Computed values

Q: What does r²SCAN+rVV10 give for ZrGeTe₃Se in Cmc2₁?
A: The density is 5.94 g/cm³, the energy above competing phases is 6 meV/atom and the cohesive energy is 4.07 eV/atom.

Q: What does GGA-PBEsol give for rutile germanium oxide (remark: doubtful)?
A: The elastic constant C12 is 190.1 GPa, the Poisson's ratio (Hill average) is 0.266 and the longitudinal speed of sound in a polycrystal is 8.294 km/s.
Measurements on GeO2 (P42/mnm) find a C12 of 188.2 GPa (single crystal, ultrasonics), a Poisson's ratio of 0.26 (tetragonal, isotropic average) and a longitudinal speed of sound of 8.56 km/s (rutile, 298 K).

Q: What does r²SCAN give for TiWMoAl₅ in P4/mmm?
A: The density of states within about 0.2 eV of the Fermi level is 0.654 states/eV per atom.

Task: estimate the r²SCAN result for Mg₄Al₄Si₃ in Immm.
Answer: width of the hyperbolic range of photon energy 0.00 eV, chroma C* 6, lightness L* 85, redness a* 3, yellowness b* -6 and least plasma energy over polarisations 6.32 eV

Q: What does r²SCAN+D4 give for Bi₄S₃Br₆ in P31m?
A: The density is 5.41 g/cm³.

Q: What does r²SCAN give for CaTa₆Ru₃ in P4/mmm (no spin)?
A: The density is 13.62 g/cm³, the cohesive energy is 7.11 eV/atom and the states at Fermi level is 0.531 per eV per atom.

Task: estimate the GGA-PBEsol result for magnesite (MgCO3) in R-3c.
Answer: lowest optical phonon at the zone centre (negative if imaginary) 213.2 cm⁻¹, mean lattice thermal conductivity at 300 K 16.01 W/(m K), lattice thermal conductivity across the c axis at 300 K 16.03 W/(m K), lattice thermal conductivity along the c axis at 300 K 15.99 W/(m K) and mean lattice thermal conductivity at 300 K with a single isotope of each element 16.36 W/(m K)
As measured, it has a thermal conductivity of 5.83 W/(m K) (magnesite) and a thermal conductivity of 5.83 W/(m K) (magnesite, polycrystal, 298 K).

Task: estimate the r²SCAN result for Li₂NiOs₃Si₂ in P4̄m2.
Answer: density 12.38 g/cm³, energy above competing phases 127 meV/atom, cohesive energy 5.37 eV/atom and states at Fermi level 0.61 per eV per atom

Q: What does LDA give for YInScAlN₄ in Cm?
A: The calculated band gap is 1.6 eV.

Task: estimate the GGA-PBEsol result for LuMgIn₂ in Cmcm.
Answer: product of λ and the phonons' mean square energy 60 meV² and logarithmic mean energy of the phonons that couple 10.0 meV

Task: estimate the HSE result for CsCuF₄ in P4/mmm.
Answer: largest atomic moment 1.26 μB and magnetisation 0.00 T

Task: estimate the GGA-PBEsol result for KNa(N3)2 in P4/mcc (remark: without LO-TO splitting).
Answer: highest zone-center phonon 2128 cm-1

Q: What does r²SCAN give for LiAgCoF₆ in C2/c?
A: The largest atomic moment is 0.50 μB and the magnetisation is 0.00 T.

Task: estimate the r²SCAN result for LiPdCu in Cmmm.
Answer: magnetic moment 0.0 μB/atom

Task: estimate the r²SCAN result for Pt₂Cu₃ in P3̄m1.
Answer: bulk modulus 163 GPa

Q: What does r²SCAN+D4 give for Li3BiSe2Br2 in R-3m?
A: The magnetic moment is 0.0 μB/atom.

Task: estimate the r²SCAN+rVV10 result for half-Heusler lithium zinc antimonide.
Answer: magnetic moment 0.0 μB/atom

Task: estimate the GGA-PBEsol result for TiTaC₂ in R3̄m.
Answer: resistivity at 300 K 14 μΩ cm

Q: What does PET-OMat-S (machine-learned potential) give for an ultrathin sheet of antimony(III) iodide (-1.6% biaxial strain in its plane)?
A: The lowest optical phonon at the zone centre (negative if imaginary) is 27.96 cm⁻¹.

Task: estimate the r²SCAN result for Na2NiP in Cmcm (remark: the magnetic order is undecided).
Answer: largest atomic moment 0.53 μB, magnetisation 0.12 T, size of the spin polarisation at Fermi level 65 % and lead of parallel spins over the best other order 0.9 meV per magnetic atom

Task: estimate the rVV10 result for WMoS₂Te₂ in Cm.
Answer: volume 23 Å³/atom

Q: What does r²SCAN give for Li₂Si₅O₁₁ in C2?
A: The formation energy is -2.9 eV/atom.

Q: What does LDA give for HfNb₂C in P6₃/mmc?
A: The volume is 16 Å³/atom.

Task: estimate the the RPA on the volume (on PBEsol's orbitals) result for Na₅LiSi₂O₇ in P1.
Answer: volume by the RPA 12.24 Å³ per atom

Task: estimate the SCAN result for CaHgZn2S4 in P3m1.
Answer: calculated band gap 1.3 eV

Task: estimate the LDA result for ZrHf3O8 in Cmmm (+1.8% shear strain between [001] and [100]).
Answer: electron effective mass 0.82 m_e

Task: estimate the LDA result for ε-TiH2 in I4/mmm (at 3 GPa) (remark: doubtful).
Answer: mean Fermi velocity 2.676 10⁵ m/s

Task: estimate the GGA-PBE result for LiBe₂H₅ in C222₁.
Answer: density 0.71 g/cm³, energy above competing phases 24 meV/atom and cohesive energy 2.69 eV/atom

Task: estimate the GGA-PBEsol result for Ca₂ZnP₂ in I4/mmm.
Answer: elastic constant C11 92.55 GPa, elastic constant C12 31.83 GPa, elastic constant C13 9.27 GPa, elastic constant C33 114.2 GPa and elastic constant C44 -2.71 GPa

Task: estimate the GGA-PBEsol result for theta-tantalum(III) nitride (+0.75% uniaxial strain along [1-100]).
Answer: density of states within about 0.2 eV of the Fermi level 0.035 states/eV per atom, energy relative to the unstrained cell 1.065 meV/atom and uniaxial stress, positive in tension 4.314 GPa

Task: estimate the PBE+U result for Gd₂Ru₃Sn₉ in Cmcm.
Answer: formation energy -0.2 eV/atom

Task: estimate the revPBE result for Ba3ZrTi2O9 in P4mm.
Answer: calculated smallest direct gap 2.101 eV